Calculated properties

| compound | space group | case | functional | result | measured |
|---|---|---|---|---|---|
| SrO₂ | Cmcm | (100)-oriented surface, 5.2-Å-thick slab | DFT (LDA) | theoretical Eg^dir 3.203 eV | - |
| rock-salt LaN | - | - | LAK | theoretical Eg^dir 0.527 eV | - |
| HgHBr | P1 | in the HgHI lattice | r²SCAN50 | theoretical Eg^dir 4.359 eV | - |
| CuGaO2 | Pna21 | -2.4% uniaxial strain along [001] | DFT (r2SCAN) | theoretical Eg^dir 0.250 eV | unstrained CuGaO2 (Pna21): band gap 1.47 eV (powder, diffuse reflectance absorption edge) |
| MgZnS₂ | Pmc2₁ | uniaxial [010] strain of -1.2% | DFT-PBEsol | theoretical Eg^dir 2.591 eV | - |
| Na₂ZrCl₆ | R3̄ | - | rVV10 | theoretical Eg^dir 3.454 eV | - |
| NaAg2AlCl6 | R3 | +1.6% biaxial strain in the (10-10) plane | hybrid DFT (HSE06) | theoretical Eg^dir 4.312 eV | - |
| MgCu₂GeSe₄ | I4̄2m | +3% strain along [001], no Poisson relaxation | revPBE0 | theoretical Eg^dir 1.773 eV | - |
| Sn₃Pb₅O₁₂ | P1 | under biaxial strain of +1% in the (001) plane | DFT (LDA) | theoretical Eg^dir 0.967 eV | - |
| CdZn₂S₂Se | C222 | under biaxial strain of +1.5% in the (001) plane | hybrid DFT (HSE06) | theoretical Eg^dir 1.782 eV; strain energy 3.145 meV atom⁻¹; mean in-plane stress σ∥ (positive = tensile) 1.618 GPa | - |
| C₁₁H₆ClO₃P | P1̄ | under an applied pressure of 3 GPa | rVV10 | theoretical Eg^dir 2.176 eV | - |
| Al4CO4 | Cmc21 | +0.5% biaxial strain in the (001) plane | DFT-PBEsol | theoretical Eg^dir 3.851 eV | - |
| B1 AlN | - | - | hybrid DFT (HSE06) | theoretical Eg^dir 7.293 eV | AlN (F-43m): smallest direct gap 5.93 eV (film, spectroscopic ellipsometry) |
| Ga6TeSe2S3 | P3m1 | +0.5% uniaxial strain along [1-100] | HSE06+D3 | theoretical Eg^dir 0.831 eV; strain energy 0.087 meV atom⁻¹; uniaxial normal stress (compression negative) 0.472 GPa | - |
| ScInN2 | R3m | +1.5% uniaxial strain along [0001], other dimensions held | hybrid DFT (HSE06) | theoretical Eg^dir 2.214 eV | - |
| Mo3S4Se2 | Cm | at 2 GPa | HSE06+D3 | theoretical Eg^dir 1.744 eV | - |
| Li₂CaBr₄ | C2/m | (110)-oriented surface, 12.1-Å-thick slab | PBEsol+D3(BJ) | theoretical Eg^dir 4.341 eV | - |
| Ag₂HgSnSTe₃ | Cm | under an applied pressure of 2 GPa | hybrid DFT (HSE06) | theoretical Eg^dir 0.637 eV | - |
| CuGaI₄ | I4̄ | under an applied pressure of 2 GPa | ωB97X | theoretical Eg^dir 7.361 eV | - |
| HfSnO₄ | - | (001) slab, ~10 Å thick, indexed on the ordered crystal's axes | hybrid DFT (HSE06) | theoretical Eg^dir 3.994 eV | - |
| RbZn₂I₅ | C2 | - | DFT-PBEsol | theoretical Eg^dir 2.975 eV | - |
| tetragonal SiS₂ | - | under biaxial strain of -0.8% in the (110) plane | hybrid DFT (HSE06) | theoretical Eg^dir 4.303 eV | - |
| SrBaO4 | C2 | on the lattice of SrCaO4 | DD-RSH-CAM | theoretical Eg^dir 6.082 eV | - |
| Al₅C₃N | P6₃mc | under biaxial strain of -3% in the (101̄0) plane | MVS | theoretical Eg^dir 1.720 eV | - |